Computed values

r²SCAN predicts that BaCd2Ge2 (space group I4/mmm) has an average on-site harmonic force constant for barium of 55 N/m, an average on-site harmonic force constant for cadmium of 60 N/m and an average on-site harmonic force constant for germanium of 85 N/m.
r²SCAN predicts that W4Cr3 (space group I4/mmm) has a Fermi-level DOS projected onto W 5d orbitals (per eV per W atom) of 0.32 and a Fermi-level DOS projected onto Cr 3d orbitals (per eV per Cr atom) of 0.29.
r2SCAN and PBEsol+U predicts that AgCrS2 (space group R3m) has a static dielectric constant of 19.
r²SCAN gives Sc2RhGa2 (space group P4/mbm) a plasma frequency of 3.34 eV, a r.m.s. Fermi speed of 3.98 ×10⁵ m/s, a resistivity–mean free path product (ρλ) of 18.2 ×10⁻¹⁶ Ω m², a smallest intraband plasma frequency of 2.05 eV, a max. plasma freq. of 4.99 eV and a figure of merit ρλ along the optimal transport axis of 8.30 ×10⁻¹⁶ Ω m².
PBEsol+DMFT gives CuNbVO6 (space group P1) a calculated E_gap of 2.1 eV.
r2SCAN with HSE06 band edges gives the point defect Sn_Ga in Ga4SiO8 (space group C2/m) (4i position, fractional coordinates 0.24, 0, 0.64) (remark: further charges may be stable) a no. of unpaired e⁻ (charge +1) of 0.00 and a no. of unpaired e⁻ (charge 0) of 1.
r2SCAN + SOC gives TlCaIO6 (space group P-31c) a valence-band spin-splitting energy of 0.00 meV, a spin-splitting parameter α of the valence band of 0.00 eV Å, a spin splitting of the conduction band of 0.00 meV and a SOC-induced spin-splitting parameter α (conduction band) of 0.00 eV Å.
PBEsol+DMFT predicts that ZrNbSe2Te2 (space group P-3m1) has a largest persistent d-electron local moment in the paramagnet of 0.319 μ_B, a maximum instantaneous local moment of a d shell of 1.738 μ_B and a quasiparticle mass renormalization of 1.152.
HSE gives LiMnF5 (space group Pmmn) a largest magnitude of the magnetisation integrated over one Mn-centred atomic sphere of 2.47 μ_B.
r2SCAN+U gives Li2CaNpCl8 (space group P-1) a formation energy of -2.2 eV atom⁻¹.
In experiments on ZrFe2 (Fd-3m), the ordered moment is 0.32 μB (for Zr, opposite to the moments of iron, at 4.2 K, by polarised neutron diffraction, on a single crystal) and the ordered moment is 1.56 μB (MgCu2 type, for Fe). revPBE+D3 predicts that C15 ZrFe2 (space group Fd-3m) has a spin moment at the Zr site of 0.38 μ_B and a spin moment at the Fe site of 1.83 μ_B.
LDA gives RhSi2 (space group Fm-3m) a formation energy of -0.6 eV atom⁻¹.
r²SCAN gives Ti2CrAu (space group P4/mmm) a calculated SOC-corrected band gap of 0.00 eV.
r²SCAN predicts that BaAg10In2 (space group Fmmm) has a Fermi-level DOS projected onto Ba 5d orbitals (per eV per Ba atom) of 0.52, a Fermi-level DOS projected onto Ag 4d orbitals (per eV per Ag atom) of 0.037, a Fermi-level DOS projected onto In 5s orbitals (per eV per In atom) of 0.11 and a Fermi-level DOS projected onto In 5p orbitals (per eV per In atom) of 0.41.
r2SCAN+rVV10 predicts that Ca2SnAs2 (space group P4/mbm) has a DOS(EF) of 0.60 per eV per atom.
r²SCAN predicts that CsK2TcO4 (space group I-42m) has a bulk modulus B0 of 33 GPa.
r²SCAN predicts that KIrTeO6 (space group Imma) has a K 3p electron count per atom (filled states) of 6.0, a K 3p-band center vs. VBM (occupied states) of -12.53 eV, an Ir 5d electron count per atom (filled states) of 6.3, an Ir 5d-band center vs. VBM (occupied states) of -4.25 eV, a Te 5s electron count per atom (filled states) of 0.7 and a Te 5s-band center vs. VBM (occupied states) of -10.69 eV.
r2SCAN+rVV10 predicts that Cr(110)/spinel-type ZnGa2O4(001) has an interface distance d_int of 1.27 Å.
r²SCAN gives Au3Ge2Sb2 (space group C2/m) an electric field gradient (EFG) Vzz at germanium nuclei of 8.68 ×10²¹ V/m², an asymmetry parameter of the electric field gradient at Ge of 0.33, an absolute value of the nuclear quadrupole coupling constant of germanium of 41.1 MHz, a highest ν_NQR(Ge) of 6.80 MHz, an electric field gradient (EFG) Vzz at antimony nuclei of 8.96 ×10²¹ V/m² and an asymmetry parameter of the electric field gradient at Sb of 0.17.
r²SCAN predicts that Ca2AlTaO6(11-3) surface (space group P21/c) has a surface energy γ of 1.6 J m⁻².
r²SCAN gives TaCrC (space group Cm) a volume of 13 Å3/atom.
HSE predicts that CaV4O6 (space group P21/m) has a largest magnitude of the magnetisation integrated over one V-centred atomic sphere of 1.77 μ_B.
r²SCAN predicts that MoNiP8 (space group P-31c) has an absolute value of the nuclear quadrupole coupling constant of nickel of 0.773 MHz and a highest ν_NQR(Ni) of 0.387 MHz.
r²SCAN predicts that In3Ga5 (space group P4/mmm) has a width of the energy range where the principal components of Re ε differ in sign of 0.00 eV and an average interband ε₂ between 800 and 2500 nm of 89.
r²SCAN predicts that LiSrP (space group P63/mmc) has a percentage lattice strain Δa/a at 1% volume dilatation of 0.29 and a linear strain along c (%) per 1% increase in volume of 0.43.
r2SCAN+U gives FeTcO3 (space group Cc) a bulk modulus B0 of 210 GPa.
r2SCAN+rVV10 gives GaAs(110) (F-43m) grown on GaP(110) (F-43m) an interface separation energy of 1.91 J m⁻², a d_min (film–substrate) of 2.34 Å and an interface dipole barrier of -0.0592 eV.
r2SCAN shifted to the HSE06 gap gives LaAsS (space group Pnma) a long-wavelength index of refraction of 3.36, a clamped-ion dielectric permittivity ε(∞) of 11.3, a 589 nm refractive index of 4.25, a long-wavelength refractive-index anisotropy of 0.409, a Δn(589 nm) of 2.176 and a photon energy hν at the 1 per micron onset of direct absorption of 1.12 eV.
HSE gives RbNa2YCl6 (space group R3) a calculated min. direct gap of 6.75 eV and a calculated SOC-corrected band gap of 6.71 eV.
In experiments on GeS (Pnma), the thermal conductivity is 2 W/(m K) (single crystal, 298 K, approximate). r2SCAN+rVV10 gives GeS (space group P3m1) (at 300 kelvin) a phononic part of the thermal conductivity for heat flow along the crystallographic a axis of 14 W m-1 K-1, a lattice thermal conductivity along the b axis of 14 W m-1 K-1 and a c-axis lattice thermal conductivity of 3.0 W m-1 K-1.
r²SCAN gives Ti5MoAl2 (space group I4/mmm) an electric field gradient (EFG) Vzz at molybdenum nuclei of 5.25 ×10²¹ V/m², an asymmetry parameter of the electric field gradient at Mo of 0.03, an absolute value of the nuclear quadrupole coupling constant of molybdenum of 2.79 MHz, a highest ν_NQR(Mo) of 0.837 MHz, an electric field gradient (EFG) Vzz at aluminum nuclei of -1.69 ×10²¹ V/m² and an asymmetry parameter of the electric field gradient at Al of 0.04.
HSE06 + SOC gives electrons in Li2O (space group P42/mnm) a Seebeck coefficient at 300 K and a carrier concentration of 1e+18 cm⁻³ of -483 μV/K, a Seebeck coefficient at 300 K and a carrier concentration of 1e+19 cm⁻³ of -289 μV/K, a Seebeck coefficient at 300 K and a carrier concentration of 1e+20 cm⁻³ of -118 μV/K and a Seebeck coefficient at 300 K and a carrier concentration of 1e+21 cm⁻³ of -30 μV/K.